Comparing methods with experiment: bulk modulus

### rock-salt PbS
| source | value | notes |
|---|---|---|
| PBE | 53.03 GPa | calculated |
| RPA, on the r2SCAN+rVV10 structure | 63.5 GPa | calculated |
| B3LYP | 52 GPa | calculated |
| HSE06 | 57.28 GPa | calculated |
| PBEsol | 60.16 GPa | calculated |
| lab | 58.6 GPa | galena, single crystal, 298 K, adiabatic |

### Gd3Sc2Al3O12 (Ia-3d)
| source | value | notes |
|---|---|---|
| r²SCAN | 169 GPa | calculated |
| r2SCAN+rVV10 | 174 GPa | calculated |
| lab | 191.6 GPa | garnet |

### XeF2 (I4/mmm)
| source | value | notes |
|---|---|---|
| r2SCAN+rVV10 | 17 GPa | calculated |
| lab | 9.8 GPa | solid, 298 K |

### cerussite (PbCO3)
| source | value | notes |
|---|---|---|
| r²SCAN | 65.9 GPa | calculated |
| r2SCAN+rVV10 | 70 GPa | calculated |
| lab | 63 GPa | powder, high-pressure X-ray diffraction |

### Fe4O5 (Cmcm)
| source | value | notes |
|---|---|---|
| PET-OMat, Reuss's bound at 300 K, on a structure that the potential relaxed and DFT didn't | 153 GPa | calculated |
| revPBE | 163 GPa | calculated |
| PBEsol | 190 GPa | calculated |
| r²SCAN | 204 GPa | calculated |
| r2SCAN+U, Reuss's bound at 300 K | 179 GPa | calculated |
| lab | 201 GPa | high-pressure Fe4O5, powder, 300 K, synchrotron XRD in diamond-anvil cell |
| lab | 190 GPa | single-crystal and powder X-ray diffraction in neon |
| lab | 188 GPa | high-pressure Fe4O5, powder, 300 K, synchrotron XRD in diamond-anvil cell |
| lab | 185.7 GPa | high-pressure Fe4O5, X-ray diffraction under compression |

### sillenite Bi12SiO20
| source | value | notes |
|---|---|---|
| PBEsol | 62.8 GPa | calculated |
| BEEF-vdW | 50.6 GPa | calculated |
| PBE0 | 58.6 GPa | calculated |
| r²SCAN | 63.3 GPa | calculated |
| HSE06 | 57.2 GPa | calculated |
| lab | 63 GPa | powder, synchrotron X-ray diffraction under pressure |

### hexagonal Ce2O3
| source | value | notes |
|---|---|---|
| r2SCAN+U | 126 GPa | calculated |
| r²SCAN | 125 GPa | calculated |
| lab | 111 GPa | powder, high-pressure X-ray diffraction |
| lab | 107 GPa | hexagonal A-type, powder, 300 K, angle-dispersive X-ray diffraction in diamond anvil cell |

### thortveitite-type Yb2Si2O7
| source | value | notes |
|---|---|---|
| r²SCAN | 156 GPa | calculated |
| lab | 141 GPa | - |